With DFT-r2SCAN, we obtain for Zn4Sn3SiP8 (C2) (+2.4% biaxial strain in the (001) plane, other dimensions held) a calculated smallest direct gap of 1.237 eV.

With HSE12, we obtain for B3AlP3As (Amm2) (at 1.5 GPa) a calculated smallest direct gap of 1.069 eV.

With DFT-HSE06, we obtain for Ba4CaTe5 (#139) (on the lattice of Sr4CaTe5) a calculated smallest direct gap of 1.912 eV.

Calculations on CuBOSe (#9) with DFT-PBEsol yield a calculated smallest direct gap of 1.208 eV.

With DFT-HSE06, we obtain for Ir4Sb4TeS3 (R3) (on the lattice of Ir4Bi4TeS3) a calculated smallest direct gap of 1.958 eV and a median energy of the optical transitions of 4.421 eV.

With RS-DDH, we obtain for C6H6BFO2 (#14) (-1% biaxial strain in the (010) plane) a calculated smallest direct gap of 6.614 eV.

With DFT-HSE06, we obtain for the (100) surface of La2TaN3O (Immm) (9.9 Å film) a calculated smallest direct gap of 1.754 eV.

With DD-RSH-CAM, we obtain for KLiCdO2 (#156) a calculated smallest direct gap of 3.917 eV.

Calculations on BeZnS2 (#31) with DFT-PBEsol yield a calculated smallest direct gap of 2.709 eV.

Calculations on SrCuSeF (#129) with GW (G0W0@HSE06) yield a calculated smallest direct gap of 2.556 eV. In experiments on SrCuSeF (P4/nmm), the band gap is 2.8 eV (film, UV-vis-NIR optical transmission).

With vdW-DF3-opt2, we obtain for Ba2YO3F (#129) a calculated smallest direct gap of 3.337 eV.

With DFT-HSE06, we obtain for SrBaCu2As2 (#164) (remark: doubtful) a calculated smallest direct gap of 0.878 eV.

Calculations on SnPtS4 (#12) with MS2 yield a calculated smallest direct gap of 1.897 eV.

With HSE12s, we obtain for AgCd2InS4 (#121) (on the lattice of AgZn2InS4) a calculated smallest direct gap of 2.152 eV.

With DFT-r2SCAN, we obtain for LiClF2 (C2/m) a calculated smallest direct gap of 2.373 eV.

Calculations on Mg2V2O7 (#12) (-1% biaxial strain in the (100) plane) with revM11 yield a calculated smallest direct gap of 9.920 eV.

Calculations on Li2TlAsS4 (#121) (+1.5% biaxial strain in the (100) plane, other dimensions held) with DFT-HSE06 yield a calculated smallest direct gap of 2.646 eV, a median energy of the optical transitions of 6.795 eV, an energy relative to the unstrained cell of 1.679 meV/atom and a mean in-plane stress, positive in tension of 0.874 GPa.

Calculations on a (1 0 0) slab of RbKMgH4 (#107) (4.1 Å film) with DFT-PBEsol yield a calculated smallest direct gap of 2.829 eV.

With SCAN0, we obtain for InGaN2 (#115) (+2% biaxial strain in the (100) plane, other dimensions held) a calculated smallest direct gap of 1.940 eV. Experiment gives In0.5Ga0.5N (alloy, wurtzite, P63mc) a band gap of 1.75 eV (film, 295 K, optical absorption).

With DFT-PBEsol, we obtain for RbAgF6 (#166) (remark: doubtful: two programs disagree under PBEsol) a calculated smallest direct gap of 1.497 eV.

Calculations on PbSiGe6 (I-4) (-2.25% biaxial strain in the (110) plane) with TASK (remark: doubtful: the gap is so narrow that the bands may be crossed or inverted) yield a calculated smallest direct gap of 0.349 eV.

With r2SCAN+D4, we obtain for C7H6N4Se (#2) a calculated smallest direct gap of 1.992 eV.

With PBEsol+D3(BJ), we obtain for CsCdSb (#194) a calculated smallest direct gap of 0.271 eV.

Calculations on Al5P2AsN2 (#119) with HISS yield a calculated smallest direct gap of 2.829 eV, a hole mass (harmonic mean over directions) of 0.443 m_e, a shear modulus (Hill average) of 71.23 GPa, a Young's modulus (Hill average) of 180.0 GPa, an elastic constant C11 of 234.9 GPa and an elastic constant C12 of 74.63 GPa.